compound	symmetry	system	theory	result	experiment
Sc3Cu4Si4	Immm, No. 71	-	r2SCAN meta-GGA	S_vib at 50 K 16 J/(mol K); S_vib at 100 K 74 J/(mol K); S_vib at 200 K 196 J/(mol K); S_vib at 298 K 288 J/(mol K); S_vib at 600 K 469 J/(mol K); S_vib at 1000 K 606 J/(mol K)	-
ZrMn6AlSn5	P-6m2, No. 187	-	r2SCAN meta-GGA	formation energy relative to the convex hull 21 meV/atom; energy of cohesion 3.63 eV atom⁻¹; density of states at the Fermi energy 0.56 per eV per atom; Sommerfeld constant without mass enhancement 17.2 mJ/(mol K²); density ρ 7.34 g/cm³; formation energy with SOC -0.166 eV atom⁻¹	-
CrO2	Pa-3, No. 205	-	PBEsol+DMFT	γ_el 8.067 mJ/(mol K²)	CrO2 (P42/mnm): Sommerfeld coefficient = 2.499 mJ/(mol K²) (fit including T^3/2 magnon term, specific heat)
ScZrIn2	P4/mmm, No. 123	-	r2SCAN meta-GGA	formation energy relative to the convex hull 2 meV/atom; energy of cohesion 4.12 eV atom⁻¹; density of states at the Fermi energy 0.57 per eV per atom; Sommerfeld constant without mass enhancement 5.36 mJ/(mol K²); density ρ 6.88 g/cm³	-
Ba8PtIn2	C2/m, No. 12	-	r2SCAN meta-GGA	formation energy relative to the convex hull 64 meV/atom; energy of cohesion 2.83 eV atom⁻¹; density of states at the Fermi energy 0.72 per eV per atom; Sommerfeld constant without mass enhancement 18.7 mJ/(mol K²); density ρ 5.27 g/cm³; formation energy with SOC -0.392 eV atom⁻¹	-
Ru4AlGa3	Im-3m	-	PET-OMAD-S (machine-learned potential)	mean coefficient of linear thermal expansion at T = 300 K 10.03 10⁻⁶/K; mode-averaged Grüneisen parameter at T = 300 K 2.153; C_p(300 K) 189.12 J/(mol K); entropy at 298.15 K 242.96 J/(mol K)	-
Hf2Rh3Al9	C2/c, No. 15	-	r2SCAN meta-GGA	formation energy relative to the convex hull 0.0 meV/atom; energy of cohesion 5.19 eV atom⁻¹; density of states at the Fermi energy 0.11 per eV per atom; Sommerfeld constant without mass enhancement 3.6 mJ/(mol K²); density ρ 6.94 g/cm³; formation energy with SOC -0.799 eV atom⁻¹	-
La5Pd2Au2	Cmce, No. 64	-	r2SCAN meta-GGA	formation energy relative to the convex hull 55 meV/atom; energy of cohesion 4.59 eV atom⁻¹; density of states at the Fermi energy 1.00 per eV per atom; Sommerfeld constant without mass enhancement 21.24 mJ/(mol K²); density ρ 8.58 g/cm³; formation energy with SOC -0.744 eV atom⁻¹	-
ganomalite (Ca5Pb9MnSi9O33)	-	-	r2SCAN+U	heat capacity C_v at 50 K 268 J/(mol K); heat capacity C_v at 100 K 524 J/(mol K); heat capacity C_v at 200 K 849 J/(mol K); heat capacity C_v at 298 K 1037 J/(mol K); heat capacity C_v at 600 K 1282 J/(mol K); heat capacity C_v at 1000 K 1368 J/(mol K)	-
Y2Rh4GaSi3	P-4m2	-	r2SCAN meta-GGA	formation energy relative to the convex hull 42 meV/atom; energy of cohesion 5.77 eV atom⁻¹; density of states at the Fermi energy 0.57 per eV per atom; Sommerfeld constant without mass enhancement 13.5 mJ/(mol K²); density ρ 7.41 g/cm³	-
YBi2Cu2O4Se2	I4/mmm, No. 139	-	r2SCAN+rVV10	equilibrium volume at 300 K 16.78 Å³/atom; crystal density (300 K) 7.70 g/cm³; B_static 72 GPa; volumetric elastic modulus at 0 K 70 GPa; volumetric elastic modulus at 300 K 67 GPa; constant-pressure heat capacity at 300 K 248 J/(mol K)	volume = 16.58 Å³/atom (diffraction)
CsBrF6	R-3	-	r2SCAN meta-GGA	S_vib at 50 K 53.6 J/(mol K); S_vib at 100 K 116.8 J/(mol K); S_vib at 200 K 211.2 J/(mol K); S_vib at 298 K 277.6 J/(mol K); S_vib at 600 K 407.2 J/(mol K); S_vib at 1000 K 506.4 J/(mol K)	-
ordered Zr0.75Ti0.25Co2	R3m, No. 160	-	r2SCAN meta-GGA	formation energy relative to the convex hull 49 meV/atom; energy of cohesion 5.18 eV atom⁻¹; density of states at the Fermi energy 0.61 per eV per atom; Sommerfeld constant without mass enhancement 4.29 mJ/(mol K²); density ρ 8.06 g/cm³	-
Ba8Au2S	C2/m, No. 12	-	r2SCAN meta-GGA	formation energy relative to the convex hull 72 meV/atom; energy of cohesion 3.06 eV atom⁻¹; density of states at the Fermi energy 0.70 per eV per atom; Sommerfeld constant without mass enhancement 18.1 mJ/(mol K²); density ρ 4.49 g/cm³; formation energy with SOC -0.682 eV atom⁻¹	-
Ru2PtPd	P4/mmm, No. 123	-	PBEsol+DMFT	γ_el 19.480 mJ/(mol K²)	-
SrCoSn3	I4mm, No. 107	-	r2SCAN meta-GGA	formation energy relative to the convex hull 63 meV/atom; energy of cohesion 3.56 eV atom⁻¹; density of states at the Fermi energy 0.43 per eV per atom; Sommerfeld constant without mass enhancement 5.05 mJ/(mol K²); density ρ 6.89 g/cm³; formation energy with SOC -0.299 eV atom⁻¹	-
Sr6TaO8	Fm-3m, No. 225	-	r2SCAN meta-GGA	heat capacity C_v at 50 K 80 J/(mol K); heat capacity C_v at 100 K 177 J/(mol K); heat capacity C_v at 200 K 285 J/(mol K); heat capacity C_v at 298 K 326 J/(mol K); heat capacity C_v at 600 K 360 J/(mol K); heat capacity C_v at 1000 K 369 J/(mol K)	-
Ba2CaS3	P-3m1, No. 164	-	PET-OMAD-S (machine-learned potential)	entropy at 298.15 K 218.34 J/(mol K)	-
CaPtAuIn2	P4/nmm, No. 129	-	r2SCAN meta-GGA	formation energy relative to the convex hull 80 meV/atom; energy of cohesion 3.86 eV atom⁻¹; density of states at the Fermi energy 0.47 per eV per atom; Sommerfeld constant without mass enhancement 5.60 mJ/(mol K²); density ρ 9.55 g/cm³; formation energy with SOC -0.649 eV atom⁻¹	-
BaAg3Sb2	C2/m, No. 12	-	r2SCAN+rVV10	formation energy relative to the convex hull 28 meV/atom; energy of cohesion 3.35 eV atom⁻¹; density of states at the Fermi energy 0.22 per eV per atom; Sommerfeld constant without mass enhancement 3.06 mJ/(mol K²); density ρ 7.63 g/cm³; formation energy with SOC -0.458 eV atom⁻¹	-
Ti2V	Cmmm, No. 65	-	r2SCAN meta-GGA	formation energy relative to the convex hull 43 meV/atom; energy of cohesion 4.65 eV atom⁻¹; density of states at the Fermi energy 1.18 per eV per atom; Sommerfeld constant without mass enhancement 8.34 mJ/(mol K²); density ρ 4.90 g/cm³	-
NiCu4Zn4	I4/mmm, No. 139	-	r2SCAN meta-GGA	formation energy relative to the convex hull 43 meV/atom; energy of cohesion 2.99 eV atom⁻¹; density of states at the Fermi energy 0.34 per eV per atom; Sommerfeld constant without mass enhancement 7.20 mJ/(mol K²); density ρ 8.66 g/cm³	-
RhAgCu4	P4/mmm, No. 123	-	PBEsol+DMFT	γ_el 11.544 mJ/(mol K²)	-
CaMg	Cmmm, No. 65	-	DFT (PBEsol)	mean coefficient of linear thermal expansion at T = 300 K 21.36 10⁻⁶/K; mode-averaged Grüneisen parameter at T = 300 K 1.266; C_p(300 K) 50.28 J/(mol K); entropy at 298.15 K 74.58 J/(mol K)	-
Co2Zn2Si	P-3m1	on the lattice of Co2Al2Si	PBEsol+DMFT	γ_el 6.335 mJ/(mol K²)	-
MgMn4P2	Cmmm	-	r2SCAN meta-GGA	formation energy relative to the convex hull 175 meV/atom; energy of cohesion 3.39 eV atom⁻¹; density of states at the Fermi energy 0.28 per eV per atom; Sommerfeld constant without mass enhancement 4.69 mJ/(mol K²); density ρ 4.88 g/cm³	-
Cu4Zn8In	I4/mmm, No. 139	-	r2SCAN meta-GGA	formation energy relative to the convex hull 66 meV/atom; energy of cohesion 2.33 eV atom⁻¹; density of states at the Fermi energy 0.28 per eV per atom; Sommerfeld constant without mass enhancement 8.6 mJ/(mol K²); density ρ 8.06 g/cm³	-
La2Ru2Ge2C	C2/m	-	r2SCAN meta-GGA	formation energy relative to the convex hull 0.0 meV/atom; energy of cohesion 5.85 eV atom⁻¹; density of states at the Fermi energy 0.53 per eV per atom; Sommerfeld constant without mass enhancement 8.68 mJ/(mol K²); density ρ 7.64 g/cm³	-
Cu2ZnGeTe3S	Cm, No. 8	-	r2SCAN+rVV10	S_vib at 50 K 44.8 J/(mol K); S_vib at 100 K 118.4 J/(mol K); S_vib at 200 K 228.8 J/(mol K); S_vib at 298 K 302.4 J/(mol K); S_vib at 600 K 438.4 J/(mol K); S_vib at 1000 K 539.2 J/(mol K)	-
WMn3Pt12	P4/mmm	-	r2SCAN meta-GGA	formation energy relative to the convex hull 7 meV/atom; energy of cohesion 5.82 eV atom⁻¹; density of states at the Fermi energy 0.69 per eV per atom; Sommerfeld constant without mass enhancement 25.9 mJ/(mol K²); density ρ 18.52 g/cm³; formation energy with SOC -0.433 eV atom⁻¹	-
Ta2Al3Ti2	R-3m, No. 166	-	PBEsol+DMFT	γ_el 13.874 mJ/(mol K²)	-
La4ScMg5	P4/mmm, No. 123	-	r2SCAN meta-GGA	formation energy relative to the convex hull 28 meV/atom; energy of cohesion 2.92 eV atom⁻¹; density of states at the Fermi energy 0.80 per eV per atom; Sommerfeld constant without mass enhancement 18.8 mJ/(mol K²); density ρ 4.03 g/cm³	-